1. copper(II) tungstate (CuWO4) (P-1), 300 K: r2SCAN meta-GGA median velocity of phonons carrying heat along the best-conducting direction 2.1 km s⁻¹, median τ of heat-carrying phonons along the κ_max direction 14 ps
2. CNbSnZr (P-3m1): PET-MAD-S 1.6 (machine-learned potential) G_Hill 73.79 GPa, polycrystalline Young's modulus (Hill) 182.8 GPa, second-order elastic constant C11 206.8 GPa, second-order elastic constant C12 62.05 GPa, second-order elastic constant C13 79.11 GPa, second-order elastic constant C33 194.2 GPa
3. tungsten phosphide (WP) (I4_1md): r2SCAN meta-GGA cell volume per atom 14.5 Å3/atom [observed: WP (Pnma): volume 14.39 Å³/atom (diffraction)]
4. Mo-Ir-Cu compound MoIr2Cu (P4/mmm): HSE06 hybrid DFT lowest optical-branch frequency at the BZ center (negative for an imaginary mode) 105.4 cm-1
5. Sc-Co-Pd compound Sc4Co2Pd (R-3m): r2SCAN meta-GGA bulk modulus K 83 GPa
6. tungsten diselenide (WSe2) (P-6m2): r²SCAN+rVV10 and r²SCAN frequency of the most intense Raman mode 255 cm-1, % of total integrated Raman intensity in the dominant peak 73, Raman scattering efficiency S of the strongest mode 2500 ×10⁻⁹ per cm per sr, total Raman scattering efficiency S 3500 ×10⁻⁹ per cm per sr, mean ε∞ 11.56
7. NdVO4 (I41/amd), holes: HSE06 hybrid DFT Seebeck coefficient (1e+18 cm⁻³ doping, 600 K) 854 μV/K, Seebeck coefficient (1e+19 cm⁻³ doping, 600 K) 656 μV/K, Seebeck coefficient (1e+20 cm⁻³ doping, 600 K) 458 μV/K, Seebeck coefficient (1e+21 cm⁻³ doping, 600 K) 262 μV/K
8. BaYSe2F (P4/mmm), holes: r²SCAN + SOC Seebeck coefficient (1e+18 cm⁻³ doping, 900 K) 641 μV/K, Seebeck coefficient (1e+19 cm⁻³ doping, 900 K) 444 μV/K, Seebeck coefficient (1e+20 cm⁻³ doping, 900 K) 263 μV/K, Seebeck coefficient (1e+21 cm⁻³ doping, 900 K) 138 μV/K
9. Ti-Ag compound TiAg3 (P6_3/mmc): DFT-LDA N(E) within ~0.4 eV of EF 1.131 states/eV per atom, near-EF spin polarization 4.65 %, highest spin magnetic moment among all atomic sites 0.185 μB
10. HgZn3Te4 (Pmn21), Hg vacancy, in the growth that favours it most: r²SCAN+rVV10 with HSE06 band edges (remark: further charges may be stable) E_form at the VBM (q = +3) 2.61 eV, E_form at the VBM (q = +2) 2.31 eV, E_form at the VBM (q = 0) 1.85 eV, E_form at the VBM (q = -1) 1.97 eV, E_form at the VBM (q = -2) 2.18 eV
11. Sr-Cu-In compound SrCuIn3 (I4mm): DFT (PBEsol) lowest optical-branch frequency at the BZ center (negative for an imaginary mode) 61.61 cm-1, phonon-limited basal-plane resistivity at room temperature 11.83 uOhm cm, phonon-limited electrical resistivity ρc at room temperature 13.10 uOhm cm, electron-phonon mass enhancement parameter λ 0.377, electron mean free path λ (300 K) 11.44 nm
12. L21 MgNi2Sb: r2SCAN meta-GGA (remark: metallic, and in good metals electrons carry most of the heat) electron thermal conductivity ke at room temperature (WF law) 38 W m-1 K-1, K/μ 2.79, longitudinal speed of sound 4.97 km s⁻¹, shear wave velocity 2.45 km s⁻¹, average acoustic velocity 2.75 km s⁻¹, Debye temperature 337 K, minimum lattice thermal conductivity κ_min 0.93 W m-1 K-1